DFT results

BLYP predicts that AuCuIn2Sb4 (space group P3m1) (remark: doubtful) has a DOS within ~0.2 eV of E$_F$ of 0.462 states/eV per atom.
hybrid DFT (HSE06) gives In$_3$S$_4$ (space group Cm) a calculated minimum direct energy gap of 2.20 eV.
r2SCAN + spin-orbit coupling gives AgRhGeS$_4$ (space group Imma) (remark: The undoped crystal's own electrons and holes change the coefficient by 10 μV/K or more up to 10¹⁹ per cm³ at 900 K, and the second set's often at heavier doping and lower temperature too. Those values hang on the gap, and on giving electrons and holes the same relaxation time. r2SCAN usually makes a gap too narrow. HSE06 gives these bands a gap of 1.52 eV) a Seebeck coefficient S of the undoped material at 600 K of -372 μV/K and a Seebeck coefficient S of the undoped material at 900 K of -337 μV/K.
r2SCAN+rVV10 predicts that amorphous Si-Y-O-N (cation ratio Si:Y = 61:39, N/(N+O) = 0.57) (remark: a learned potential made the glass) has a harmonic lattice specific heat C$_V$ at 500 K of 0.679 J/(g K) and a harmonic lattice specific heat C$_V$ at 600 K of 0.716 J/(g K).
r2SCAN+rVV10 gives Sn$_3$W$_4$S$_{11}$ (space group P3) a net magnetization of 0.0 μB per atom.
DFT (r2SCAN) gives BaPd5Ga2 (space group Immm) an average Bader volume of Ba of 24.4 Å^3, an average Bader volume of Pd of 19.4 Å^3 and an average Bader volume of Ga of 13.4 Å^3.
DFT (r2SCAN) gives Y$_2$PtAg (space group Amm2) an elastic stiffness C44 of 19.6 GPa, an elastic stiffness C55 of 34.5 GPa and an elastic stiffness C66 of 40.1 GPa.
r2SCAN+U gives MgNi2(SeO3)2Cl2 (space group C2/m) a m$_e$* of 17.00 mₑ.
DFT (r2SCAN) gives ZrGe$_2$ deposited on InGaP$_2$(110) a specific interfacial energy of 0.47 J/m^2.
DFT (r2SCAN) predicts that TbAuIn (space group P-62m) has an interband ε$_2$ averaged over 800–2500 nm of 28.
DFT (r2SCAN) gives kagome Fe$_3$Sn$_2$ (temp. 600 K) an ω at 50% κ$_{ph}$ accumulation of 61 cm⁻¹ and an ω at 90% κ$_{ph}$ accumulation of 197 cm⁻¹.
DFT (r2SCAN) gives C54 TiSi$_2$ (space group Fddd) a V/N of 14 Å^3/atom. In experiments on it, the volume is 14.14 Å³/atom (diffraction).
DFT (r2SCAN) gives AgCrSnS3 (space group Cmcm) an average Bader volume of Ag of 22.7 Å^3, an average Bader volume of Cr of 9.9 Å^3, an average Bader volume of Sn of 20.9 Å^3 and an average Bader volume of S of 24.4 Å^3.
r2SCAN+rVV10 predicts that La$_4$Bi$_3$N$_2$ (space group C2/m) has a number of 6p electrons per bismuth atom in filled states of 3.5, a normalized first moment of the occupied Bi 6p projected density of states about E$_F$ of -1.45 eV, a number of 2p electrons per nitrogen atom in filled states of 3.8 and a normalized first moment of the occupied N 2p projected density of states about E$_F$ of -2.03 eV.
HSE06 + spin-orbit coupling gives stannite Cu2HgGeTe4 (space group I-42m) a m$_e$* of 0.17 mₑ.
DFT (r2SCAN) predicts that La$_3$Ni$_6$Ga$_2$ (space group Im-3m) has an electron count per formula unit in the interstitial region of 0.06.
hybrid DFT (HSE06) predicts that ZrRhPdAu (space group Pmmm) ([010] axis strained uniaxially by -1.6%) has a DOS within ~0.2 eV of E$_F$ of 0.119 states/eV per atom, an E$_{strained}$ − E$_{unstrained}$ of 2.512 meV/atom and a stress along the uniaxial loading direction (positive for tension) of -3.152 GPa.
r2SCAN + spin-orbit coupling predicts that electrons in RbCu2Br3 (space group Cmcm) has a maximum S²σ/τ at room temperature of 2.3 ×10¹⁰ W/(m K² s), a maximum S²σ/τ at 600 K of 6.4 ×10¹⁰ W/(m K² s) and a maximum S²σ/τ at 900 K of 11 ×10¹⁰ W/(m K² s).
DFT (r2SCAN) predicts that Sr3Al4 (space group Cmcm) has a strontium 4d density of states at the Fermi energy per eV per strontium atom of 0.58 and an aluminum 3p density of states at the Fermi energy per eV per aluminum atom of 0.51.
DFT (r2SCAN) predicts that NiIrZn$_2$ (space group P4/mmm) has a V/N of 13 Å^3/atom.
PBEsol+DMFT predicts that HfTiN$_2$ (space group Pmmn) has a largest screened d-shell local moment in the paramagnetic phase of 0.124 μ_B, a largest instantaneous d-shell magnetic moment of 1.456 μ_B and a mass enhancement m*/m of 1.163.
optB86b-vdW predicts that LaMgSb$_2$ (space group Pbcm) has an energy relative to competing phases of 13 meV/atom and a total DOS at the Fermi energy of 0.19 per eV per atom.
r2SCAN+rVV10 with HSE06 band edges predicts that Sb at the Sn position (Sb$_{\mathrm{Sn}}$) in Ba$_3$SnTeS$_4$ (space group Cmcm) (growth conditions giving the lowest defect formation energy) (remark: further charges may be stable) has a charge-state +1 formation energy (E$_F$ at the VB maximum) of -0.31 eV, a charge-state 0 formation energy (E$_F$ at the VB maximum) of 1.27 eV and a charge-state -1 formation energy (E$_F$ at the VB maximum) of 2.79 eV.
hybrid DFT (HSE06) predicts that interstitial H in HgCdSeS (space group R3m) has a (1+/0) thermodynamic transition level above the valence band edge of 0.69 eV and a (1+/0) thermodynamic transition level below the conduction band edge of 0.00 eV.
DFT (PBEsol) predicts that ZnBe$_3$Mo$_4$N$_8$ (space group R3m) has a net magnetization of 0.0 μB per atom.
DFT (r2SCAN) predicts that Zr$_5$Sb (space group C2/m) has a Drude plasma energy ħΩ_p of 3.07 eV, a Fermi-surface rms average of v$_F$ of 2.92 ×10⁵ m/s, a ρλ of 16.5 ×10⁻¹⁶ Ω m², a minimum unscreened plasma frequency of 2.78 eV, a highest plasma frequency ω$_p$ in any direction of 3.43 eV and a product of bulk resistivity and mean free path (ρ$_{0λ}$) along the optimal axis of 12.9 ×10⁻¹⁶ Ω m².
r2SCAN+rVV10 gives the Na(110)/KErTe$_2$(10-11) interface a shortest interatomic distance across the interface of 3.09 Å and an interface dipole potential of 0.418 eV.
DFT (r2SCAN) gives Au$_2$InSn (space group R3m) a calculated VBM–CBM gap of 0.0 eV.
LAK gives TiMoReSe$_6$ (space group P3m1) (remark: doubtful: it includes the strain energy of another functional's geometry) an E$_f$ of -0.6 eV/atom.
DFT (r2SCAN) gives SrPtGeO6 (space group P-31c) an average spin moment m$_s$ per Pt site including the moments it induces of 2 μ_B.
HSE12s gives the (110) surface of Ti2Pt2GaSb (space group I-42d) (10.7 Å film) a surface ionisation energy of 4.3 eV.
r2SCAN+rVV10 predicts that amorphous SiCN (atomic ratio Si:C:N = 17:77:6, density 2.705 g/cm³) (remark: a learned potential made the glass; the alloy has partly unmixed; this method failed its lab check; its conductivities tend to be low) has a thermal conductivity at 100 K from Allen-Feldman theory of 0.442 W/m·K, a thermal conductivity at 150 K from Allen-Feldman theory of 0.758 W/m·K, a thermal conductivity at 200 K from Allen-Feldman theory of 1.04 W/m·K, a thermal conductivity at 250 K from Allen-Feldman theory of 1.26 W/m·K, a thermal conductivity at 400 K from Allen-Feldman theory of 1.70 W/m·K and a thermal conductivity at 500 K from Allen-Feldman theory of 1.87 W/m·K.